Simulation summary

Compound	Symmetry	Method	Remark	Highest Γ-point phonon frequency [cm^-1]	expt.
zinc-blende LiI	F-43m	PET-OMAD-S (machine-learned potential)	without LO-TO splitting	261	LiI (Fm-3m): highest zone-centre phonon 144 cm⁻¹ (film, far-infrared transmission)
cubic Li3Bi	Fm-3m	PBEsol	without LO-TO splitting	321	-